formula  space group  case  theory  remark  result  expt.
Cu2SbF8  C2/m  -  r2SCAN meta-GGA  -  states at Fermi level with spin-orbit coupling 0.16 per eV per atom  -
RbLiNpSe3  Cmcm  -  r²SCAN+rVV10  -  energy above hull 0.0 meV/atom; cohesive energy 4.18 eV/atom; density 5.61 g/cm³; formation energy with spin-orbit coupling -1.583 eV/atom  -
In8 Mg2 Zn1  P4/mmm, No. 123  -  r2SCAN meta-GGA  -  interband ε2 (0.5 eV) 164; interband ε2 (0.75 eV) 104; interband ε2 (1 eV) 60; interband ε2 (1.25 eV) 55; interband ε2 (1.5 eV) 39; interband ε2 (2 eV) 16  -
La2Zn4AlGe3  P-4m2  -  r2SCAN meta-GGA  metallic, and in good metals electrons carry most of the heat  bulk over shear modulus 1.99; longitudinal sound speed 4.47 km/s; transverse sound speed 2.45 km/s; mean sound speed 2.73 km/s; Debye temperature 301 K; minimum lattice thermal conductivity 0.72 W/(m K)  -
hcp Co  -  AFM ↑↑↓↓  SOGGA  -  net moment 0.00 μB per atom  Co (P63/mmc): saturation moment per atom 1.716 μB (extrapolated to 0 K)
Y2AgGe2  P4/mbm  -  r2SCAN meta-GGA  -  unscreened plasma energy of free electrons 3.67 eV; least unscreened plasma energy over polarisations 3.31 eV; lowest plasmon 14.44 eV; sunlight absorbed by an opaque piece 53 %; daylight through a 10 nm film 31 %; width of hyperbolic range 0.00 eV  -
Rb2Cd(SeO3)2  R-3m  interstitial H, in the growth that favours it most  r²SCAN with HSE06 band edges  further charges may be stable  formation energy with Fermi level in mid gap 1.37 eV  -
InSnF3  Cmcm  -  r²SCAN+rVV10  has imaginary modes  most imaginary phonon frequency -39 cm-1; highest phonon frequency 460 cm-1; highest longitudinal phonon frequency at gamma 460 cm-1  -
Zn0.867Cr0.133Te  F-43m  random alloy  r²SCAN+rVV10  -  mixing energy 21.1 meV/atom; interaction parameter 0.365 eV per shared site; net spin moment 0.27 μB/atom; density 5.60 g/cm³; volume above Vegard's law 0.0 %  -
cassiterite (SnO2)  -  Li atom occupying a Sn lattice site  r²SCAN with HSE06 band edges  further charges may be stable  zero phonon line (electron capture at charge -2) 0.72 eV; mean phonon energy (electron capture at charge -2) 53 meV; classical barrier to nonradiative capture (electron capture at charge -2) 0.03 eV  -
Ca3 Ge4 In2  C2/m, No. 12  -  r2SCAN meta-GGA  -  elastic constant (C11) 67.2 GPa; elastic constant (C12) 47.0 GPa; elastic constant (C13) 28.9 GPa; elastic constant (C22) 108 GPa; elastic constant (C23) 19.7 GPa; elastic constant (C33) 97.1 GPa  -
baddeleyite-type HfO2  -  Sc atom occupying a Hf lattice site next to a La atom occupying a Hf lattice site  r2SCAN meta-GGA  -  lowest energy found relative to the nearest pair (charge -2, 4.54 Å apart) 0.00 eV  -
Hf1 S6 Sn2  C2/m, No. 12  -  GGA-PBEsol  -  calculated smallest direct gap 0.972 eV  -
Pd3 W1  Pmmn, No. 59  -  r2SCAN meta-GGA  -  states at the Fermi level per eV per atom of its element (W 5d) 1.26; states at the Fermi level per eV per atom of its element (Pd 4d) 0.28  -
Ca5 O14 V3  P63/m, No. 176  -  r2SCAN meta-GGA  -  nearest neighbours (O–O) 1.31 Å; nearest neighbours (V–O) 1.69 Å; nearest neighbours (Ca–O) 2.34 Å  -
orthorhombic BaCO3  Pnma, No. 62  -  RPBE  -  energy of formation -2.17 eV per atom  formation enthalpy -1216.3 kJ/mol (witherite, 298 K)
Hf1 Si4 Ti2 W1  Pmm2, No. 25  -  r2SCAN meta-GGA  without LO-TO splitting  top optical phonon 434 cm⁻¹  -
Al3 Co1 Sc3 Sn2  P-62m, No. 189  using the Sc3CoAl3Ge2 cell parameters  DFT-LDA  -  calculated band gap 0.00 eV  -
CoPdSb2  P-3m1  neutral Pd vacancy, 36-atom cell, from the pure elements  GGA-PBEsol  -  defect formation energy 1.08 eV  -
Cd2 Cl9 Mg1 Rb3  P-3m1, No. 164  -  HSE06 hybrid DFT  -  calculated band gap 4.14 eV  -
Br8 Ga2 Pb1  C2/m, No. 12  -  r²SCAN+rVV10  -  elastic constant (C11) 16.4 GPa; elastic constant (C12) 6.9 GPa; elastic constant (C13) 9.5 GPa; elastic constant (C22) 9.3 GPa; elastic constant (C23) 6.8 GPa; elastic constant (C33) 21.8 GPa  -
Fe1 O3 Y1  Imma, No. 74  -  MACE-MPA-0 (machine-learned potential)  -  volume 12.0 Å³ per atom  Fe1 O3 Y1 (Pnma): volume 11.19 Å³/atom (diffraction)
Mg1 Se4 Zn3  I-42m, No. 121  antisite Zn on the Se sublattice  r²SCAN with HSE06 band edges  -  emission width at 300 K (hole capture at charge +1) 0.43 eV  -
C28H18Br4CuF2N2O2  C2, No. 5  -  HSE06 hybrid DFT  -  sizes of the largest moments within atomic spheres (Cu) 0.70 μB  -
FeNiGa  P3m1  -  r2SCAN meta-GGA  -  resistivity times mean free path along worst axis 11.6 ×10⁻¹⁶ Ω m²; spin polarisation of current 89 %  -
palmierite-type Ba3Nb2O8  R-3m  H substituting for O (2-fold site), 1 in 16  PBEsol+DMFT  -  largest lasting moment of a d shell in the paramagnet 0.724 μB; largest instantaneous moment of a d shell 1.558 μB  -
Si0.125Ge0.875/Si0.9375Sn0.0625 on Si0.5Ge0.5(001)  -  -  HSE06+SOC  -  electron barrier from the first layer into the second -0.506 eV; hole barrier from the first layer into the second 0.589 eV; calculated first layer's gap 0.777 eV; calculated second layer's gap 0.859 eV  -
Ga2TeSe2  I41md  interstitial Se  r²SCAN+rVV10 with HSE06 band edges  further charges may be stable  zero phonon line (hole capture at charge -2) 2.03 eV; relaxation energy (hole capture at charge -2) 0.36 eV; mean phonon energy (hole capture at charge -2) 17 meV; lower bound on the Huang Rhys factor (hole capture at charge -2) 21.5; classical barrier to nonradiative capture (hole capture at charge -2) 1.96 eV; emission peak if radiative (hole capture at charge -2) 1.67 eV  -
Bi2 Ga1 In2  Ibam, No. 72  -  r²SCAN+rVV10  -  field gradient Vzz (In) -1.75 ×10²¹ V/m²; field gradient's asymmetry (In) 0.51; quadrupole coupling size (In) 32.7 MHz; highest NQR line (In) 5.32 MHz; field gradient Vzz (Ga) 3.44 ×10²¹ V/m²; field gradient's asymmetry (Ga) 0.88  -
Cu1 Sc1 Zn3  P21/m, No. 11  -  r2SCAN meta-GGA  -  field gradient Vzz (Sc) 2.71 ×10²¹ V/m²; field gradient's asymmetry (Sc) 0.58; quadrupole coupling size (Sc) 14.4 MHz; highest NQR line (Sc) 2.98 MHz; field gradient Vzz (Cu) -2.59 ×10²¹ V/m²; field gradient's asymmetry (Cu) 0.03  -
C6H8Cl2O4Pb2  P21/c  (010) surface, ending in Cl over Pb  r²SCAN+rVV10  -  calculated gap at face 3.95 eV  -
Al1 Se3 Y1  Cmc21, No. 36  -  r²SCAN+rVV10  -  elastic constant (C11) 90.4 GPa; elastic constant (C12) 15.5 GPa; elastic constant (C13) 21.4 GPa; elastic constant (C22) 35.1 GPa; elastic constant (C23) 15.9 GPa; elastic constant (C33) 76.3 GPa  -